Simulation summary

* Ta2VPt (P4/mmm): DFT (PBEsol) volume 15.8 Å³/atom
* TiO (P-62m), -0.75% biaxial strain in the (0001) plane: DFT (PBEsol) volume 10.0 Å³/atom [measured: unstrained TiO (Fm-3m): volume = 9.11 Å³/atom (diffraction)]
* TaIrSi (Pnma): r2SCAN meta-GGA volume 14.7 Å³/atom [measured: volume = 14.64 Å³/atom (diffraction)]
* W₃TcSi₈ (P4/mmm): r2SCAN meta-GGA volume 13.3 Å³/atom
* YPdZn₂Al (Imm2): DFT (PBEsol) volume 17.8 Å³/atom
* Hf4Mn (I4/m): HSE06 hybrid DFT volume 20.1 Å³/atom
* TaMn₂Al₅ (I4/mmm): r2SCAN meta-GGA volume 14.5 Å³/atom
* Rb₂LaPmSe₄ (P2/m): r2SCAN+rVV10 volume 32.7 Å³/atom
* rock-salt gallium(II) telluride, at 2 GPa: DFT-LDA volume 23.4 Å³/atom [measured: GaTe (C2/m) at ambient pressure: volume = 29.94 Å³/atom (diffraction)]
* C₄H₆Cl₁₀Ge₄ (P1̄), +1% [010] uniaxial strain: HSE06+D3 volume 20.7 Å³/atom
* epsilon-bismuth(III) oxide (Pccn), +3% (100) biaxial strain: r2SCAN meta-GGA volume 18.6 Å³/atom [measured: unstrained Bi2O3 (Pccn): volume = 17.62 Å³/atom (293 K, diffraction)]
* lithium indium selenide (R3̄m): r2SCAN meta-GGA volume 21.7 Å³/atom